When LiBaLaTeO6 (#216) is calculated with HSE06, the calculated lowest direct bandgap is 5.34 eV, the calculated energy gap including spin-orbit interaction is 5.34 eV and the calculated SOC-corrected minimum direct gap is 5.34 eV.
We ran HSE06 on Ba2HgF8 (#71) and found that its calculated lowest direct bandgap is 0.27 eV.
We ran HSE06 on MoTe6O6F30 (P-1) and found that its calculated lowest direct bandgap is 4.31 eV.
When Rb3Cd4P2F5 (#139) is calculated with r2SCAN, the calculated lowest direct bandgap is 1.02 eV and the calculated energy gap including spin-orbit interaction is 0.99 eV.
We ran r2SCANh on EuF2 (europium(II) fluoride) (#225) and found that its calculated lowest direct bandgap is 1.40 eV.
We ran r2SCAN on CaBiVO5 (#61) and found that its calculated lowest direct bandgap is 3.68 eV and its calculated energy gap including spin-orbit interaction is 3.47 eV.
We ran HSE06 on InSnVF6 (#1) and found that its calculated lowest direct bandgap is 3.08 eV and its calculated energy gap including spin-orbit interaction is 3.00 eV.
We ran HSE06 on Ba10(PO4)6S (P-3) and found that its calculated lowest direct bandgap is 4.25 eV.
We ran HSE06 on Sr2CaTeO6 (#14) and found that its calculated lowest direct bandgap is 5.48 eV, its calculated energy gap including spin-orbit interaction is 5.39 eV and its calculated SOC-corrected minimum direct gap is 5.48 eV. Measurements on it find a band gap of 3.75 eV (monoclinic double perovskite, ceramic, UV-vis diffuse reflectance).
We ran r2SCAN+U on NiInPuO6 (P-31c) and found that its calculated lowest direct bandgap is 1.64 eV and its calculated energy gap including spin-orbit interaction is 1.37 eV.
When Rb2PbZrSe4 (P2/m) is calculated with HSE06, the calculated lowest direct bandgap is 1.14 eV, the calculated energy gap including spin-orbit interaction is 0.93 eV and the calculated SOC-corrected minimum direct gap is 1.09 eV.
When CsHgCl2 (#139) is calculated with HSE06, the calculated lowest direct bandgap is 0.09 eV, the calculated energy gap including spin-orbit interaction is 0.09 eV and the calculated SOC-corrected minimum direct gap is 0.09 eV.
We ran HSE06 on KSrLaWO6 (#134) and found that its calculated lowest direct bandgap is 4.06 eV, its calculated energy gap including spin-orbit interaction is 4.04 eV, its mass density is 6.01 g cm⁻³ and its energy relative to competing phases is 65 meV per atom.
When CaPtAuRhO6 (#10) is calculated with HSE06, the calculated lowest direct bandgap is 1.19 eV.
When Na2ScInO4 (#10) is calculated with HSE06, the calculated lowest direct bandgap is 4.64 eV and the calculated energy gap including spin-orbit interaction is 4.50 eV.
When PbCdZnCl6 (P-31c) is calculated with r2SCAN+rVV10, the calculated lowest direct bandgap is 3.98 eV and the calculated energy gap including spin-orbit interaction is 3.27 eV.